- FeSi-type osmium monosilicide: GW (G₀W₀@PBE) theoretical band gap 0.84 eV; vs experimental value: band gap 0.34 eV (cubic)
- trirutile-type nickel antimonate: r2SCAN+U theoretical band gap 1.94 eV; vs experimental value: NiSb2O6 (tetragonal trirutile, P42/mnm): band gap 3.2 eV (powder, nanostructure, UV-vis absorption)
- trigonal Mo₆SiP₈ [No. 157]: r2SCAN meta-GGA theoretical band gap 0.00 eV
- hexagonal AgScO₂ [No. 194], in the AgGaO₂ lattice: DFT (PBEsol) theoretical band gap 1.91 eV; vs experimental value: unstrained AgScO2 (R-3m): optical gap 3.8 eV (powder, diffuse reflectance)
- orthorhombic ZrIrB [No. 51]: r2SCAN meta-GGA theoretical band gap 0.00 eV
- Ta3W5ReRu [P4mm]: r2SCAN meta-GGA theoretical band gap 0.00 eV
- antifluorite sodium selenide [No. 225]: HSE06 hybrid DFT theoretical band gap 3.02 eV
- wurtzite beryllium sulfide: an optimally tuned hybrid theoretical band gap 5.41 eV; vs experimental value: BeS (F-43m): band gap 5.5 eV